Computed values

Calculations on Co$_{3}$Ni$_{3}$In$_{2}$ [R3m] with BEEF-vdW yield a density of states N(E) averaged over approximately E$_{F}$ ± 0.2 eV of 1.476 states/eV per atom, an electron spin polarization in an energy window around E$_{F}$ of -67.92 % and a maximum atom-resolved spin moment of 1.826 μ_B.
Calculations on CaCr2(PO4)2 [P-1] with r²SCAN+U yield a single-crystal elastic constant C11 of 127 GPa, a single-crystal elastic constant C12 of 61.2 GPa, a single-crystal elastic constant C13 of 39.0 GPa, a single-crystal elastic constant C22 of 147 GPa, a single-crystal elastic constant C23 of 68.8 GPa and a single-crystal elastic constant C33 of 148 GPa.
Calculations on SrLaAgSe$_{2}$S [Cmcm] with r²SCAN+rVV10 yield a m$_{h}$* along a of 0.92 m0, a hole effective mass along the b axis of 1.3 m0 and a c-axis hole effective mass of 1.6 m0.
Calculations on L12 ZrAl3 [Pm-3m] (at 3 GPa) with HSE06 hybrid DFT yield a lowest ω$_{opt}$(Γ) (< 0 if imaginary) of 228.3 cm⁻¹.
Calculations on a neutral Rh vacancy in IrRh3Cu3 [P63/m] (28-atom cell) with GGA-PBEsol yield a density of states N(E) averaged over approximately E$_{F}$ ± 0.4 eV of 1.036 states/eV per atom.
Calculations on CdSnAs$_{2}$ [Ama2] with GGA-PBEsol yield a volume per atom of 28.1 Å³ per atom.
Calculations on Ba$_{3}$(AsO$_{4}$)$_{2}$ [R-3m] with AMSET without the carriers' screening of phonons (r²SCAN's bands fitted to HSE06's, with spin-orbit coupling) yield a μ$_{e}$ (AMSET, 900 K) of 4 cm² V⁻¹ s⁻¹, a maximum n-type power factor at 900 K (AMSET) of 1.3 μW/(cm K²), an AMSET thermopower at n = 10¹⁹ cm⁻³ and T = 900 K of -321 μV/K, a ZT at optimal n-type doping (T = 900 K, assumed κ$_{L}$) of 0.11, a μ$_{e}$ (AMSET, 900 K, second-best axis) of 4 cm² V⁻¹ s⁻¹ and a Fröhlich scattering rate for electrons in the pristine material at 900 K of 930.1 per ps.
With r²SCAN+rVV10, we obtain for Cc Cu2SiSe3(010) on F-43m InSb(110) a work of separation (WoS) of 0.55 J/m2, a minimum atom–atom distance between film and substrate of 2.57 Å and an interfacial dipole of 0.50 eV.
With r2SCAN meta-GGA, we obtain for TiPt$_{6}$Cu$_{3}$ [P2$_{1}$/m] a Ti 3d partial density of states at the Fermi level per eV per Ti atom of 0.42, a Pt 5d partial density of states at the Fermi level per eV per Pt atom of 0.54 and a Cu 3d partial density of states at the Fermi level per eV per Cu atom of 0.23.
Calculations on CrTiMoO$_{6}$ [P4$_{2}$nm] (temp. 300 K) with r²SCAN+U yield a frequency at which the normalised accumulated lattice thermal conductivity for 100 nm crystallites reaches 50% of 127 cm⁻¹ and a frequency at which the normalised accumulated lattice thermal conductivity for 100 nm crystallites reaches 90% of 292 cm⁻¹.
With r2SCAN meta-GGA, we obtain for Al$_{2}$TiO$_{5}$ [Cmc2$_{1}$] (remark: without LO-TO splitting) an ω$_{max}$(Γ) of 847 cm⁻¹.
Calculations on BaSrCeZrO6 [P-1] with r2SCAN meta-GGA yield a Ba 5p electron count per atom (filled states) of 5.9, a band center ε_5p − E$_{VBM}$ of occupied Ba states of -10.31 eV, a Ce 5d electron count per atom (filled states) of 1.5, a band center ε_5d − E$_{VBM}$ of occupied Ce states of -2.23 eV, a Ce 4f electron count per atom (filled states) of 0.9 and a band center ε_4f − E$_{VBM}$ of occupied Ce states of -0.91 eV.
With GW (G₀W₀@r²SCAN), we obtain for Ca$_{4}$Bi$_{2}$O [I4/mmm] (start: r²SCAN) a theoretical E$_{gap}$ of 1.99 eV.
With r2SCAN meta-GGA, we obtain for TaPt3 [Pmmn] an rms Fermi velocity of 0.42 ×10⁶ m/s, an ω$_{log}$ of 13 meV, an Allen–Dynes root-mean-square phonon frequency ω$_{2}$ of 14 meV, a λ⟨(ħω)²⟩ of 88 meV², an energy below which phonons contribute 50% of the EPC constant λ of 13 meV and a maximum phonon energy of 23 meV.
Calculations on WNbFe [Imma] with PET-OMat-S (machine-learned potential) yield a formation energy of 0.26 eV per atom.
Calculations on ErPdSi [Pmmn] with r2SCAN meta-GGA yield a K$_{0}$ of 125 GPa.
Calculations on C11b ReSi$_{2}$ with r2SCAN meta-GGA yield a ρ of 10.28 g/cm³, a formation energy with respect to competing phases of 234 meV/atom, a crystal binding energy relative to isolated atoms of 5.78 eV per atom and a total density of states (TDOS) at E$_{F}$ of 0.40 per eV per atom. As measured, it has a density of 10.7 g/cm³ (MoSi2 type (C11b), X-ray density).
Calculations on holes in the valence band of CsAg(NO$_{3}$)$_{2}$ [C2/m] with HSE06 + SOC (remark: The holes are so heavy that they may hop rather than move in bands, which the calculation assumes) yield a thermopower S with 1e+18 carriers/cm³ at 900 K of 852 μV/K, a thermopower S with 1e+19 carriers/cm³ at 900 K of 654 μV/K, a thermopower S with 1e+20 carriers/cm³ at 900 K of 455 μV/K and a thermopower S with 1e+21 carriers/cm³ at 900 K of 255 μV/K.
With PET-OMat-S (machine-learned potential), we obtain for Mg4SnSiO8 [F-43m] a K$_{0}$ of 148 GPa.
With r²SCAN+rVV10 with HSE06 band edges, we obtain for an IrO$_{2}$(110) [P4$_{2}$/mnm] contact to La$_{2}$SiO$_{5}$(010) [P2$_{1}$/c] (remark: this method failed a lab check: a barrier's change between two metals on one substrate) a Schottky barrier Φ$_{n}$ of 3.91 eV and a Schottky barrier Φ$_{p}$ of 2.33 eV.
Calculations on a neutral Te-on-Se antisite (site 2 of 3) in In2Ga2Se3Te [Cm] (48-atom cell, from the pure elements) with rev-vdW-DF2 (remark: doubtful: it includes the strain energy of another functional's geometry) yield a formation energy E$_{f}$ of 0.62 eV.
With r2SCAN meta-GGA, we obtain for ZrH2Se [R3m] an energy above the convex hull of 0.0 meV/atom, a crystal binding energy relative to isolated atoms of 4.14 eV per atom and a ρ of 5.78 g/cm³.
With PET-OMat-S (machine-learned potential), we obtain for Sr2Zn4Ga3Sn [P-4m2] (-2.4% biaxial strain in the (110) plane) a volume per atom of 21.4 Å³ per atom.
Calculations on CaLaRu$_{6}$B$_{4}$ [Pmmm] with r2SCAN meta-GGA yield a calcium electric field gradient (V$_{zz}$) of 4.67 ×10²¹ V/m², an asymmetry parameter η of the Ca EFG tensor of 0.08, a Ca NQCC (absolute value) of 4.61 MHz, a highest ν$_{NQR}$(Ca) of 0.987 MHz, a lanthanum electric field gradient (V$_{zz}$) of 38.2 ×10²¹ V/m² and an asymmetry parameter η of the La EFG tensor of 0.03.
Calculations on a (001) slab of ScTiIr [Pnma] (d$_{slab}$ = 7.7 Å) with r2SCAN meta-GGA yield a workfunction of 3.22 eV.
With GGA-PBEsol, we obtain for PdPt$_{3}$Se$_{8}$ [R-3] ((0001) biaxial strain, ε$_{∥}$ = +2.4%, ε$_{⊥}$ = 0) a theoretical E$_{gap}$ of 0.00 eV.
With HSE06 hybrid DFT, we obtain for AgRhS$_{2}$ [P3m1] a theoretical E$_{gap}$ of 1.56 eV.
Calculations on the 2D heterostructure ZrSSe/WSeTe with r²SCAN+rVV10 with HSE06 band edges (remark: unreliable, as it has next to no gap) yield a barrier height for electrons going from WSeTe to ZrSSe of -1.37 eV.
Calculations on KBa2Br5 [Immm] with r²SCAN+rVV10 yield an electron effective mass along the a axis of 0.35 m0, a b-axis electron effective mass of 0.40 m0 and an electron effective mass along [001] of 0.52 m0.
Calculations on La$_{3}$RuZn$_{2}$ [P4/mmm] (-1.6% biaxial strain parallel to (001)) with r2SCAN meta-GGA (remark: without LO-TO splitting) yield an ω$_{max}$(Γ) of 130 cm⁻¹.
Calculations on TbPtGe2 [Immm] with r2SCAN meta-GGA yield a shear elastic modulus of 60.1 GPa, a Young's modulus of 155 GPa, a Poisson coefficient of 0.29, a ρ of 10.7 g/cm³, a bulk modulus (K) of 124 GPa and an A$_{U}$ of 0.40.
With an estimate of Ce³⁺'s light (PBEsol ΔSCF and a learned potential's force constants, scaled to measurement), we obtain for Rb2Ba3I8 [C2/m] an estimated Ce³⁺ 5d→4f emission energy of 3.12 eV.